DFT results

Task: estimate the PBEsol+DMFT result for Ru2CoNi2Al3 in R3m, #160 (uniaxially strained by +3% along [1-100]).
Answer: largest lasting moment of a d shell in the paramagnet 1.681 μB and largest instantaneous moment of a d shell 1.924 μB

Task: estimate the r2SCAN meta-GGA result for Ca2InOsO6 in P21/c, #14.
Answer: vibrational free energy (50 K) 61 meV/atom, vibrational free energy (100 K) 60 meV/atom, vibrational free energy (200 K) 51 meV/atom, vibrational free energy (298 K) 33 meV/atom, vibrational free energy (600 K) -57 meV/atom and vibrational free energy (1000 K) -232 meV/atom

Experimentally, KTaO3 (Pm-3m) has a density of 7.012 g/cm³ (cubic perovskite) and a formation enthalpy of -1408 kJ/mol (perovskite, powder, calorimetry).
Q: What does r2SCAN meta-GGA give for cubic KTaO3?
A: The energy above hull is 0.0 meV/atom, the cohesive energy is 6.39 eV/atom, the density is 7.00 g/cm³ and the formation energy with spin-orbit coupling is -2.924 eV/atom.

Task: estimate the HSE06 hybrid DFT result for a chemically disordered alloy of ZnGexSi1−xP2 (x = 0.75) in I-42d, #122.
Answer: computed band gap with spin-orbit coupling 1.91 eV, computed least direct gap 2.02 eV and computed gap bowing 0.09 eV

Q: What does GW (G0W0@r²SCAN) give for Sr4RhNbO8 in Cmmm, #65?
A: The computed band gap is 3.2 eV.

Q: What does r²SCAN+rVV10 give for C5H9N5S in P21/c, #14?
A: The energy above hull is 107 meV/atom, the cohesive energy is 4.47 eV/atom and the density is 1.62 g/cm³.

Task: estimate the HSE06 hybrid DFT result for the point defect Fe_i in non-crystalline Si33.33O66.67 (remark: this method missed its lab check; a learned potential made the glass; HSE06 spreads holes too much in silica).
Answer: standard deviation over sites of the vertical level above valence band (charge +2 to +1) 0.25 eV, standard deviation over sites of the vertical level above valence band (charge +1 to +2) 0.92 eV, standard deviation over sites of the vertical level above valence band (charge +1 to 0) 0.71 eV and standard deviation over sites of the vertical level above valence band (charge 0 to +1) 0.88 eV

Q: What does r2SCAN meta-GGA give for Y3ZnAl2 in P4/mmm, #123?
A: The interband ε2 (3 eV) is 16 and the interband ε2 (5 eV) is 4.3.

Task: estimate the r²SCAN+rVV10 result for AuTcBr6 in C2/m, #12.
Answer: energy above hull 43 meV/atom, cohesive energy 2.79 eV/atom, density 5.66 g/cm³ and formation energy with spin-orbit coupling -0.362 eV/atom

Q: What does r²SCAN+rVV10 with HSE06 band edges give for the point defect V_O in K5AgO2S in P4/mmm, #123?
A: The emission width at 300 K (electron capture at charge +1) is 0.43 eV.

Q: What does GGA-PBEsol give for B5N2P2As in Imm2, #44?
A: The longitudinal speed of sound in a polycrystal is 10.77 km/s, the transverse speed of sound in a polycrystal is 6.790 km/s and the elastic Debye temperature is 1053 K.

Task: estimate the r2SCAN meta-GGA result for Ba6Sr7 in R-3m.
Answer: states at the Fermi level per eV per atom of its element (Ba 5d) 0.63 and states at the Fermi level per eV per atom of its element (Sr 4d) 0.62